Task: estimate the DFT-r2SCAN result for BaAgZnSn2 (I-4m2).
Answer: reflectance (450 nm) 55 %, reflectance (550 nm) 53 %, reflectance (633 nm) 48 % and reflectance (650 nm) 48 %

Q: What does r2SCAN+U give for Sr6CoRu2O12 (C2/m)?
A: The quadrupole coupling size (Ru) is 15.9 MHz and the highest NQR line (Ru) is 4.65 MHz.

Q: What does r2SCAN+rVV10 with HSE06 band edges give for a Te antisite on the Zn site (TeZn) in defect chalcopyrite ZnAl2Te4 (growth conditions giving the lowest defect formation energy)?
A: The formation energy with Fermi level in mid gap is 1.40 eV.

Q: What does DFT-r2SCAN give for BaMgAgAl (R3m)?
A: The electrons per atom (filled shells, Ba 5p) is 6.0, the band centre from the Fermi level (filled shells, Ba 5p) is -14.38 eV, the electrons per atom (filled shells, Ag 4d) is 9.8, the band centre from the Fermi level (filled shells, Ag 4d) is -5.36 eV, the electrons per atom (filled shells, Al 3p) is 3.4 and the band centre from the Fermi level (filled shells, Al 3p) is -1.82 eV.

Q: What does DFT-r2SCAN give for Ni3Sn4 (C2/m)?
A: The thermal expansion at 300 K (a) is 15.0 ppm/K, the thermal expansion at 300 K (b) is 12.8 ppm/K and the thermal expansion at 300 K (c) is 12.3 ppm/K.
Experimentally, it has a linear thermal expansion coefficient of 14 10⁻⁶/K and a linear thermal expansion coefficient of 13.7 10⁻⁶/K (polycrystal, 293 K, push-rod dilatometry from -50 to 200 C).

Q: What does r2SCAN+U give for CuCo(SO4)2 (P2_1/c)?
A: The electrons per atom (filled shells, O 2p) is 4.9 and the band centre from the valence band top (filled shells, O 2p) is -3.83 eV.

Task: estimate the DFT-r2SCAN result for the (10-11) Na3LaO3 surface (P-31m) (remark: perhaps lowered by a distortion).
Answer: surface energy 0.3 J/m2

Q: What does r2SCAN + spin-orbit coupling give for electrons in Ba2LaZn2TaO8 (P4/mmm) (remark: The undoped crystal's own electrons and holes change the coefficient by 10 μV/K or more up to 10¹⁸ per cm³ at 300 K, up to 10¹⁹ at 600 K and up to 10²⁰ at 900 K, and the second set's often at heavier doping and lower temperature too. Those values hang on the gap, and on giving electrons and holes the same relaxation time. r2SCAN usually makes a gap too narrow. HSE06 gives these bands a gap of 1.27 eV)?
A: The highest power factor over relaxation time (300 K) is 5.0 ×10¹⁰ W/(m K² s), the highest power factor over relaxation time (600 K) is 9.3 ×10¹⁰ W/(m K² s) and the highest power factor over relaxation time (900 K) is 12 ×10¹⁰ W/(m K² s).

Q: What does B3LYP give for β-NiGa?
A: The lattice constant a is 2.927 Å.
Measurements on it find a = 2.89 Å (CsCl type).

Task: estimate the DFT-r2SCAN result for ZnInGaSe2S2 (P1).
Answer: formation energy -0.8 eV/atom

Task: estimate the DFT-HSE06 result for C10H10BCl3CuF4N2S2 (P-1).
Answer: calculated least direct gap 3.01 eV

Task: estimate the DFT-r2SCAN result for HfTi2SiC4 (P3m1) (remark: doubtful).
Answer: static dielectric constant 22

Q: What does DFT-r2SCAN give for Sc3Ru4Sn (R-3m)?
A: The states at Fermi level with spin-orbit coupling is 0.64 per eV per atom.

Q: What does r2SCAN+rVV10 give for K(NH3)2I (C2/c)?
A: The energy above hull is 6 meV/atom, the cohesive energy is 3.22 eV/atom, the density is 2.37 g/cm³ and the formation energy with spin-orbit coupling is -0.622 eV/atom.

Q: What does DFT-r2SCAN give for KZrF5 (P-1)?
A: The mean Bader basin volume (K) is 19.0 Å³, the mean Bader basin volume (Zr) is 9.3 Å³ and the mean Bader basin volume (F) is 13.4 Å³.

Q: What does DFT-r2SCAN give for CoInSi (P2_1/m) ((010)-plane biaxial strain: +1%)?
A: The calculated band gap is 0.0 eV.